Calculated properties

monoclinic LaTaO4 in P21/c, Cd substituting for Ta, 1 in 4 | mBEEF (remark: doubtful: the moment doesn't fit the electron count, so bands are partly filled on this k-mesh) | computed widest DOS gap near the Fermi level E_F 2.929 eV | computed E_gap (HOMO-LUMO) 0.000 eV
CsNa2Bi in Pmmn, orthorhombic, neutral bismuth monovacancy, 32-atom supercell | MS0 | computed widest DOS gap near the Fermi level E_F 0.460 eV | computed E_gap (HOMO-LUMO) 0.000 eV
Sb6S2Se4Te3 in P1, neutral Sb-on-Se antisite (site 1 of 4), 30-atom cell | HSE06+D3(BJ) | computed widest DOS gap near the Fermi level E_F 0.268 eV | computed E_gap (HOMO-LUMO) 0.000 eV
Y2CBr2 in R-3m | r²SCAN+D3(BJ) | computed widest DOS gap near the Fermi level E_F 1.166 eV | computed E_gap (HOMO-LUMO) 1.166 eV
ordered Ge0.8Si0.2 in C2/m, monoclinic, neutral antisite germanium on the silicon sublattice, 30-atom supercell | GFN1-xTB (tight binding) | computed widest DOS gap near the Fermi level E_F 0.209 eV | computed E_gap (HOMO-LUMO) 0.209 eV; vs experimental value: undoped Ge0.8Si0.2 (diamond, random alloy, Fd-3m): band gap = 0.85 eV (300 K)
LiLa2FeO6 in R-3, rhombohedral | PBEsol+U (remark: not the ground state) | computed widest DOS gap near the Fermi level E_F 1.234 eV | computed E_gap (HOMO-LUMO) 1.234 eV
mercury monoxide in P3_221, trigonal, arsenic substitutional on oxygen, 1 out of 12 | r²SCAN+D3(BJ)-ATM | computed widest DOS gap near the Fermi level E_F 0.469 eV | computed E_gap (HOMO-LUMO) 0.469 eV; vs experimental value: undoped HgO (Pnma): band gap = 2.19 eV (powder, photoconductivity)
MgCu2GeSe4 in I-42m | r2SCAN | computed widest DOS gap near the Fermi level E_F 0.463 eV | computed E_gap (HOMO-LUMO) 0.463 eV
Ba3SrTa2O9 in P-3m1, trigonal, carbon substitutional on oxygen (6-fold site), 11.1% C-doped | LDA (remark: doubtful) | computed widest DOS gap near the Fermi level E_F 0.576 eV
Li2LaYTe4 in P2/m, monoclinic, sodium substitutional on lithium (site 2 of 2), 1 out of 8 | LDA | computed widest DOS gap near the Fermi level E_F 1.030 eV | computed E_gap (HOMO-LUMO) 1.030 eV
LiH3N3C3O3Cl in R3m, Br substituting for Cl, 1 in 4 | SCAN0 | computed widest DOS gap near the Fermi level E_F 7.075 eV | computed E_gap (HOMO-LUMO) 7.075 eV
layered perovskite K2SrTa2O7 | PBEsol | computed widest DOS gap near the Fermi level E_F 2.029 eV | computed E_gap (HOMO-LUMO) 2.029 eV; vs experimental value: band gap = 3.8 eV (powder, diffuse reflectance)
Ba2GaAsO in P-1, triclinic, neutral arsenic monovacancy, 30-atom supercell | HSE06 | computed widest DOS gap near the Fermi level E_F 0.217 eV | computed E_gap (HOMO-LUMO) 0.032 eV | net μ_spin per cell 1 Bohr magnetons | largest atomic spin magnetic moment 0.083 Bohr magnetons
NaLi2Sb in Fm-3m, cubic, neutral antisite sodium on the lithium sublattice, 32-atom supercell | PBEsol | computed widest DOS gap near the Fermi level E_F 0.693 eV | computed E_gap (HOMO-LUMO) 0.693 eV
MgCdZn2Se4 in I-42m, tetragonal, copper substitutional on magnesium, 1 out of 5 | r2SCAN | computed widest DOS gap near the Fermi level E_F 1.490 eV | computed E_gap (HOMO-LUMO) 0.000 eV
HfGeN2O in Cm | r²SCAN+rVV10 | computed widest DOS gap near the Fermi level E_F 2.608 eV | computed E_gap (HOMO-LUMO) 2.608 eV
Rb4HCl3 in Cmmm, orthorhombic, tellurium substitutional on chlorine (site 1 of 2), 1 out of 12 | vdW-DF-cx | computed widest DOS gap near the Fermi level E_F 3.565 eV | computed E_gap (HOMO-LUMO) 0.000 eV
K2MgH4Cr2O10 in P-1, triclinic | r2SCAN | computed widest DOS gap near the Fermi level E_F 3.155 eV | computed E_gap (HOMO-LUMO) 3.155 eV
Y2Te3 in Fddd, Ca substituting for Y (site 1 of 2), 1 in 16 | r2SCAN | computed widest DOS gap near the Fermi level E_F 1.013 eV | computed E_gap (HOMO-LUMO) 0.000 eV
K3TaSeTe3 in R3m, rhombohedral, bismuth substitutional on tellurium, 1 out of 12 | HISS | computed widest DOS gap near the Fermi level E_F 0.924 eV | computed E_gap (HOMO-LUMO) 0.807 eV | net μ_spin per cell 1 Bohr magnetons | largest atomic spin magnetic moment 0.311 Bohr magnetons
WZ indium monophosphide, rhenium substitutional on indium, 1 out of 18 | PBEsol (remark: doubtful) | computed widest DOS gap near the Fermi level E_F 0.365 eV; vs experimental value: InP (P63mc): band gap = 1.42 eV (nanostructure, 300 K, photoluminescence)
ordered SnS1.5Se0.5 in P3m1, trigonal, neutral krypton interstitial, 24-atom supercell | HSE06@PBE | computed widest DOS gap near the Fermi level E_F 1.465 eV | computed E_gap (HOMO-LUMO) 1.465 eV
Ti2Sn3S10 in P-3m1, trigonal, neutral sulfur monovacancy (site 2 of 5), 45-atom supercell | r²SCAN+D3(BJ) | computed widest DOS gap near the Fermi level E_F 0.395 eV | computed E_gap (HOMO-LUMO) 0.395 eV
Sn3PtS6Te2 in Cm, monoclinic, neutral tellurium monovacancy (next to 1 Pt and 2 Sn), 24-atom supercell | HSE06 | computed widest DOS gap near the Fermi level E_F 0.604 eV | computed E_gap (HOMO-LUMO) 0.604 eV
Bi5SbTe9 in P3m1, trigonal, neutral bismuth monovacancy (site 1 of 5), 45-atom supercell | r²SCAN+D3(BJ) | computed widest DOS gap near the Fermi level E_F 0.541 eV | computed E_gap (HOMO-LUMO) 0.000 eV
Sr3BSbO3 in P6_3/mmc, hexagonal, phosphorus substitutional on antimony, 1 out of 6 | DD-r²SCANH | computed widest DOS gap near the Fermi level E_F 3.605 eV | computed E_gap (HOMO-LUMO) 3.605 eV
HPb2PF10 in P-1, triclinic, oxygen substitutional on fluorine (site 3 of 5), 5% O-doped | GW (G0W0 from r²SCAN) (remark: doubtful) | computed widest DOS gap near the Fermi level E_F 4.476 eV
Cs2MnBr6 in Fm-3m, cubic, bismuth substitutional on manganese, 1 out of 4 | B1WC | computed widest DOS gap near the Fermi level E_F 0.962 eV | computed E_gap (HOMO-LUMO) 0.759 eV | net μ_spin per cell 10 Bohr magnetons | largest atomic spin magnetic moment 3.389 Bohr magnetons
Ca3MnNiO6 in R-3c, Sn substituting for Mn, 1 in 4 | HSE06 (remark: not the ground state) | computed widest DOS gap near the Fermi level E_F 4.243 eV | computed E_gap (HOMO-LUMO) 4.243 eV | net μ_spin per cell 17 Bohr magnetons | largest atomic spin magnetic moment 2.711 Bohr magnetons
silicon(IV) oxide in P2_12_12_1, orthorhombic, tin substitutional on silicon (site 1 of 2), 6.25% Sn-doped | HSE06 (remark: doubtful: the cell isn't fully relaxed) | computed widest DOS gap near the Fermi level E_F 6.260 eV | computed E_gap (HOMO-LUMO) 6.260 eV; vs experimental value: undoped SiO2 (phase not stated): band gap = 9.0 eV (indirect)
Cu2CdGeS2Te2 in C2, I substituting for Te, 1 in 8 | HSE06 | computed widest DOS gap near the Fermi level E_F 0.581 eV | computed E_gap (HOMO-LUMO) 0.000 eV
ordered Mg0.5Cd0.5Te in Cm, monoclinic | HSE06 | computed widest DOS gap near the Fermi level E_F 2.322 eV | computed E_gap (HOMO-LUMO) 2.322 eV